Computed values

Q: What does r2SCAN give for orthorhombic Ca2O4Ti in #62?
A: The dE_g/dT due to thermal expansion at room temperature is -0.07 meV/K, the implicit (lattice dilation) part of the zero-point bandgap correction is -17 meV and the thermal expansion (TE) correction to the static-lattice bandgap at room temperature is -29 meV.

Q: What does r2SCAN give for Ho(OH)2Cl in P21/m (remark: 4f levels left out)?
A: The (∂Eg/∂T)_V at room temperature is -0.73 meV/K, the fixed-lattice el-ph contribution to ΔEg(ZPR) is -398 meV and the explicit electron-phonon contribution to the Eg shift at room temperature (zero-point plus thermal) is -522 meV.

Q: What does r2SCAN give for orthorhombic ordered CdTe0.25Se0.75 in #25?
A: The dE_g/dT due to thermal expansion at room temperature is -0.02 meV/K, the implicit (lattice dilation) part of the zero-point bandgap correction is -7 meV and the thermal expansion (TE) correction to the static-lattice bandgap at room temperature is -7 meV.

Q: What does r2SCAN give for delafossite CuO2Y in #166?
A: The dE_g/dT due to thermal expansion at room temperature is 0.02 meV/K, the implicit (lattice dilation) part of the zero-point bandgap correction is 5 meV and the thermal expansion (TE) correction to the static-lattice bandgap at room temperature is 10 meV.

Task: estimate the r2SCAN result for monoclinic ordered BaTe0.5Se0.25S0.25 in #10.
Answer: dE_g/dT due to thermal expansion at room temperature 0.07 meV/K, implicit (lattice dilation) part of the zero-point bandgap correction 6 meV and thermal expansion (TE) correction to the static-lattice bandgap at room temperature 23 meV

Q: What does r2SCAN give for delafossite AgAlO2 in R-3m?
A: The (∂Eg/∂T)_V at room temperature is -0.29 meV/K, the fixed-lattice el-ph contribution to ΔEg(ZPR) is -235 meV and the explicit electron-phonon contribution to the Eg shift at room temperature (zero-point plus thermal) is -282 meV.

Q: What does r2SCAN give for MgB9N in R-3m?
A: The rate of change of band-gap energy with temperature at room temperature is -0.33 meV/K, the energy gap shift due to zero-point motion is -185 meV, the band gap renormalization at room temperature is -242 meV, the band gap shift ΔEg at room temperature relative to 0 K is -57 meV and the average electronic dielectric constant is 6.90.

Q: What does r2SCAN give for monoclinic Al5CuSe8 in #5?
A: The (∂Eg/∂T)_V at room temperature is -0.49 meV/K, the fixed-lattice el-ph contribution to ΔEg(ZPR) is -114 meV and the explicit electron-phonon contribution to the Eg shift at room temperature (zero-point plus thermal) is -215 meV.

Q: What does r2SCAN give for chalcopyrite AlCuTe2?
A: The (∂Eg/∂T)_V at room temperature is -0.34 meV/K, the fixed-lattice el-ph contribution to ΔEg(ZPR) is -42 meV and the explicit electron-phonon contribution to the Eg shift at room temperature (zero-point plus thermal) is -119 meV.

Q: What does r2SCAN give for tetragonal ordered In0.5Al0.5Sb in #115?
A: The (∂Eg/∂T)_V at room temperature is -0.31 meV/K, the fixed-lattice el-ph contribution to ΔEg(ZPR) is -30 meV and the explicit electron-phonon contribution to the Eg shift at room temperature (zero-point plus thermal) is -105 meV.

Task: estimate the r2SCAN result for trigonal CaO3Sr2 in #164.
Answer: rate of change of band-gap energy with temperature at room temperature -0.33 meV/K, energy gap shift due to zero-point motion -360 meV, band gap renormalization at room temperature -394 meV, band gap shift ΔEg at room temperature relative to 0 K -34 meV and average electronic dielectric constant 3.50

Task: estimate the r2SCAN result for cubic spinel Ga2O4Zn.
Answer: rate of change of band-gap energy with temperature at room temperature -0.61 meV/K, energy gap shift due to zero-point motion -446 meV, band gap renormalization at room temperature -533 meV, band gap shift ΔEg at room temperature relative to 0 K -87 meV and average electronic dielectric constant 3.80
In experiments on it, the electronic permittivity is 3.78 (single crystal, infrared ellipsometry).